{"formula": "Zn3As2O6", "sg": "Pbam", "experiment": "refractive index 1.74 (reinerite, at 589 nm, least principal value)", "xc": "hybrid DFT (HSE06)", "electronic dielectric constant": 3.06, "refr. index": 1.75, "Δn": 0.063, "below-bandgap Fresnel reflectance": 0.074, "electronic contribution to the polarizability [Å³ per formula unit]": 16.7}
{"formula": "Ca3Si2O7", "sg": "P2_1/c", "experiment": "refractive index 1.644 (rankinite, at 589 nm, biaxial crystal), size of the birefringence 0.009 (rankinite, single crystal, at 589 nm)", "xc": "DFT (r2SCAN)", "electronic dielectric constant": 2.80, "ionic dielectric constant ε_ion": 6.24, "refr. index": 1.67, "Δn": 0.008, "below-bandgap Fresnel reflectance": 0.063, "electronic contribution to the polarizability [Å³ per formula unit]": 14.4}
{"formula": "HfNCl", "sg": "R-3m", "xc": "hybrid DFT (HSE06)", "electronic dielectric constant": 4.64, "refr. index": 2.15, "Δn": 0.299, "below-bandgap Fresnel reflectance": 0.134, "electronic contribution to the polarizability [Å³ per formula unit]": 6.64}
{"formula": "Cu2GaAlSe2S2", "sg": "C2", "xc": "B3LYP", "electronic dielectric constant": 6.35, "lowest optical phonon frequency ω_opt(Γ) [1/cm]": 69, "highest zone-centre phonon wavenumber with the longitudinal-optical (LO) correction [1/cm]": 429}
{"formula": "ScVO3", "sg": "R-3", "xc": "r2SCAN+U and HSE06", "electronic dielectric constant": 4.63, "ionic dielectric constant ε_ion": 13.0, "refr. index": 2.15, "Δn": 0.101, "below-bandgap Fresnel reflectance": 0.133, "electronic contribution to the polarizability [Å³ per formula unit]": 7.15}
{"formula": "Co2Mn3O8", "sg": "Pmn2_1", "xc": "r2SCAN+U and PBEsol+U", "electronic dielectric constant": 8.34, "ionic dielectric constant ε_ion": 6.59, "refr. index": 2.89, "Δn": 0.517, "below-bandgap Fresnel reflectance": 0.236, "electronic contribution to the polarizability [Å³ per formula unit]": 22.3}
{"formula": "BiMgF6", "sg": "R-3", "xc": "hybrid DFT (HSE06)", "electronic dielectric constant": 2.47, "refr. index": 1.57, "Δn": 0.007, "below-bandgap Fresnel reflectance": 0.050, "electronic contribution to the polarizability [Å³ per formula unit]": 8.97}
{"formula": "Li6FeCl8", "sg": "I4/mmm", "xc": "hybrid DFT (HSE06)", "electronic dielectric constant": 2.90, "refr. index": 1.70, "Δn": 0.003, "below-bandgap Fresnel reflectance": 0.067, "electronic contribution to the polarizability [Å³ per formula unit]": 24.9}
{"formula": "Cu2CdGeTeS3", "sg": "Cm", "xc": "DFT (r2SCAN)", "electronic dielectric constant": 9.58, "ionic dielectric constant ε_ion": 2.86, "refr. index": 3.10, "Δn": 0.184, "below-bandgap Fresnel reflectance": 0.262, "electronic contribution to the polarizability [Å³ per formula unit]": 30.8}
{"formula": "GdCuO2", "sg": "R-3m", "xc": "r2SCAN and HSE06", "electronic dielectric constant": 4.16, "ionic dielectric constant ε_ion": 6.74, "refr. index": 2.04, "Δn": 0.141, "below-bandgap Fresnel reflectance": 0.117, "electronic contribution to the polarizability [Å³ per formula unit]": 7.84}
{"formula": "LaSb5O12", "sg": "R-3m", "xc": "hybrid DFT (HSE06)", "electronic dielectric constant": 3.91, "refr. index": 1.98, "Δn": 0.027, "below-bandgap Fresnel reflectance": 0.108, "electronic contribution to the polarizability [Å³ per formula unit]": 30.0}
{"formula": "ScSnO2F", "sg": "P4mm", "xc": "hybrid DFT (HSE06)", "electronic dielectric constant": 4.20, "refr. index": 2.05, "Δn": 0.138, "below-bandgap Fresnel reflectance": 0.119, "electronic contribution to the polarizability [Å³ per formula unit]": 9.06}
{"formula": "HgCdTeSe", "sg": "R3m", "xc": "hybrid DFT (HSE06)", "electronic dielectric constant": 8.96, "refr. index": 2.99, "Δn": 0.155, "below-bandgap Fresnel reflectance": 0.249, "electronic contribution to the polarizability [Å³ per formula unit]": 21.9}
{"formula": "K4BaBr6", "sg": "Cmcm", "xc": "hybrid DFT (HSE06)", "electronic dielectric constant": 2.64, "refr. index": 1.62, "Δn": 0.026, "below-bandgap Fresnel reflectance": 0.057, "electronic contribution to the polarizability [Å³ per formula unit]": 32.9}
{"formula": "BiS2", "sg": "C2/m", "xc": "hybrid DFT (HSE06)", "electronic dielectric constant": 8.45, "refr. index": 2.91, "Δn": 0.624, "below-bandgap Fresnel reflectance": 0.238, "electronic contribution to the polarizability [Å³ per formula unit]": 13.6}
{"formula": "Ba3SrRhO6", "sg": "R-3c", "xc": "hybrid DFT (HSE06)", "electronic dielectric constant": 4.48, "refr. index": 2.12, "Δn": 0.021, "below-bandgap Fresnel reflectance": 0.128, "electronic contribution to the polarizability [Å³ per formula unit]": 23.6}
{"formula": "Ba2BiTaS6", "sg": "C2/m", "xc": "r2SCAN and r2SCAN+rVV10", "remark": "has imaginary modes", "electronic dielectric constant": 10.5, "refr. index": 3.24, "Δn": 0.093, "below-bandgap Fresnel reflectance": 0.279, "electronic contribution to the polarizability [Å³ per formula unit]": 47.0, "frequency of the highest polar LO mode [1/cm]": 363}
{"formula": "perovskite HoGaO3", "xc": "hybrid DFT (HSE06)", "electronic dielectric constant": 4.01, "refr. index": 2.00, "Δn": 0.029, "below-bandgap Fresnel reflectance": 0.111, "electronic contribution to the polarizability [Å³ per formula unit]": 6.48}
{"formula": "Ca2Hf7O16", "sg": "R-3", "xc": "DFT (r2SCAN)", "electronic dielectric constant": 4.24, "ionic dielectric constant ε_ion": 14.3, "refr. index": 2.06, "Δn": 0.016, "below-bandgap Fresnel reflectance": 0.120, "electronic contribution to the polarizability [Å³ per formula unit]": 37.7}
{"formula": "CaCrF6", "sg": "R-3", "xc": "PBEsol+U", "electronic dielectric constant": 2.45, "ionic dielectric constant ε_ion": 3.91, "refr. index": 1.57, "Δn": 0.014, "below-bandgap Fresnel reflectance": 0.049, "electronic contribution to the polarizability [Å³ per formula unit]": 9.48}
{"formula": "SrBOF3", "sg": "P21/c", "xc": "DFT (r2SCAN)", "electronic dielectric constant": 2.31, "ionic dielectric constant ε_ion": 7.06, "refr. index": 1.52, "Δn": 0.020, "below-bandgap Fresnel reflectance": 0.043, "electronic contribution to the polarizability [Å³ per formula unit]": 5.04}
{"formula": "GeO", "sg": "P2_12_12_1", "experiment": "GeO (amorphous): refractive index 1.78", "xc": "hybrid DFT (HSE06)", "electronic dielectric constant": 6.00, "refr. index": 2.45, "Δn": 0.304, "below-bandgap Fresnel reflectance": 0.176, "electronic contribution to the polarizability [Å³ per formula unit]": 4.60}
{"formula": "SrFeTi(PO4)3", "sg": "R3c", "xc": "hybrid DFT (HSE06)", "electronic dielectric constant": 3.16, "refr. index": 1.78, "Δn": 0.030, "below-bandgap Fresnel reflectance": 0.078, "electronic contribution to the polarizability [Å³ per formula unit]": 23.6}
{"formula": "BaSi4O9", "sg": "P-6c2", "xc": "DFT (r2SCAN)", "electronic dielectric constant": 2.75, "ionic dielectric constant ε_ion": 5.11, "refr. index": 1.66, "Δn": 0.025, "below-bandgap Fresnel reflectance": 0.061, "electronic contribution to the polarizability [Å³ per formula unit]": 15.2}
{"formula": "Cs3Fe2Br9", "sg": "P63/mmc", "xc": "hybrid DFT (HSE06)", "electronic dielectric constant": 3.62, "refr. index": 1.90, "Δn": 0.035, "below-bandgap Fresnel reflectance": 0.097, "electronic contribution to the polarizability [Å³ per formula unit]": 50.8}
{"formula": "MgZnCo4S8", "sg": "F-43m", "xc": "hybrid DFT (HSE06)", "electronic dielectric constant": 8.79, "refr. index": 2.97, "Δn": 0.000, "below-bandgap Fresnel reflectance": 0.246, "electronic contribution to the polarizability [Å³ per formula unit]": 39.0}
{"formula": "brannerite-type MgV2O6", "xc": "hybrid DFT (HSE06)", "electronic dielectric constant": 4.32, "refr. index": 2.08, "Δn": 0.304, "below-bandgap Fresnel reflectance": 0.123, "electronic contribution to the polarizability [Å³ per formula unit]": 12.7}
{"formula": "trigonal Te", "sg": "P3_121", "experiment": "electronic permittivity 36 (along c, handbook value), refractive index 4.8 (trigonal, polycrystal, extrapolated to infinite wavelength), size of the birefringence 1.45 (single crystal)", "xc": "hybrid DFT (HSE06)", "electronic dielectric constant": 26.0, "refr. index": 5.10, "Δn": 1.278, "below-bandgap Fresnel reflectance": 0.452, "electronic contribution to the polarizability [Å³ per formula unit]": 7.30}
{"formula": "Rb2TlNpS4", "sg": "P2/m", "xc": "r2SCAN+rVV10 shifted to the HSE06 gap", "electronic dielectric constant": 10.0, "α at 589 nm (direct transitions only) [per μm]": 16, "ideal solar cell efficiency for a 0.5 μm thick absorber with direct absorption only [%]": 14.4}
{"formula": "CrAsTe", "sg": "P2_13", "xc": "r2SCAN and PBEsol+U", "electronic dielectric constant": 22.2, "ionic dielectric constant ε_ion": 0.68, "refr. index": 4.71, "Δn": 0.000, "below-bandgap Fresnel reflectance": 0.422, "electronic contribution to the polarizability [Å³ per formula unit]": 13.6}
{"formula": "NaCuTe", "sg": "P4/nmm", "xc": "DFT (r2SCAN)", "remark": "has imaginary modes", "electronic dielectric constant": 7.49, "refr. index": 2.74, "Δn": 0.285, "below-bandgap Fresnel reflectance": 0.216, "electronic contribution to the polarizability [Å³ per formula unit]": 11.0, "frequency of the highest polar LO mode [1/cm]": 182}
{"formula": "AlCr5Se8", "sg": "F-43m", "xc": "r2SCAN and HSE06", "electronic dielectric constant": 12.0, "ionic dielectric constant ε_ion": 2.05, "refr. index": 3.47, "Δn": 0.000, "below-bandgap Fresnel reflectance": 0.305, "electronic contribution to the polarizability [Å³ per formula unit]": 55.9}